{"formula": "CsBaBr3", "sg": "Pnma", "xc": "r2SCAN", "density [g/cm³]": 4.05, "energy above competing phases [meV/atom]": 15, "cohesive energy [eV/atom]": 3.68, "experiment": "CsBaBr3 (phase not stated): density 3.8 g/cm³ (single crystal, Eu-doped)"}
{"formula": "K2Cu5P3", "sg": "R3m", "xc": "r2SCAN+rVV10", "magnetic moment [μB per atom]": 0.00}
{"formula": "LiMnPdGe", "sg": "F-43m", "xc": "r2SCAN", "density [g/cm³]": 7.03, "energy above competing phases [meV/atom]": 21, "cohesive energy [eV/atom]": 3.64, "states at Fermi level [per eV per atom]": 0.23}
{"formula": "ZrCd2Al", "sg": "Fm-3m", "xc": "SevenNet-l3i5 (machine-learned potential)", "lowest optical phonon at the zone centre (negative if imaginary) [cm⁻¹]": 82.77}
{"formula": "UNiGe", "sg": "Pnma", "xc": "r2SCAN", "density [g/cm³]": 11.41, "energy above competing phases [meV/atom]": -61, "cohesive energy [eV/atom]": 5.19, "states at Fermi level [per eV per atom]": 0.67}
{"formula": "LiAgS", "sg": "F-43m", "xc": "r2SCAN+rVV10", "calculated least direct gap [eV]": 0.91}
{"formula": "β-lithium nitride", "sg": "P6_3/mmc", "case": "+1.5% biaxial strain parallel to (10-10)", "xc": "LDA", "lattice constant c [Å]": 6.252, "density [g/cm³]": 1.772, "mean distance to the nearest neighbour [Å]": 2.020, "shortest distance from Li to its first shell of neighbours [Å]": 1.989, "longest distance from Li to its first shell of neighbours [Å]": 2.298, "strain normal to the (10-10) plane [%]": -0.682, "experiment": "unstrained Li3N (P6/mmm): density 1.28 g/cm³; unstrained Li3N (P63/mmc): a = 3.562, c = 6.336 Å (293 K, powder X-ray diffraction)"}
{"formula": "EuNiC2", "sg": "Amm2", "xc": "r2SCAN", "largest atomic moment [μB]": 6.64, "magnetisation [T]": 1.54, "size of the spin polarisation at Fermi level [%]": 88, "lead of parallel spins over the best other order [meV per magnetic atom]": 33}
{"formula": "Re2NiP", "sg": "I-4", "xc": "r2SCAN", "density [g/cm³]": 15.06, "energy above competing phases [meV/atom]": 170, "cohesive energy [eV/atom]": 5.93, "states at Fermi level [per eV per atom]": 0.70}
{"formula": "Fe2O3 (iron(III) oxide)", "sg": "Pnnm", "xc": "r2SCAN+U", "magnetic moment [μB per atom]": 0.00, "experiment": "Fe2O3 (γ (cubic, spinel type), Fd-3m): saturation moment per atom 0.478 μB (at saturation)"}
{"formula": "Ge3Si2H2I2", "sg": "P-3m1", "xc": "r2SCAN+D4", "density [g/cm³]": 4.14, "energy above competing phases [meV/atom]": 74}
{"formula": "Zn2Pt3O8", "sg": "P2/m", "case": "temperature: 300", "xc": "Boltzmann equation in r2SCAN", "mean lattice thermal conductivity at 300 K by the Boltzmann equation in r2SCAN [W/(m K)]": 24.69, "share of the lattice thermal conductivity that is tunnelling between modes at 300 K by the Boltzmann equation in r2SCAN [%]": 1}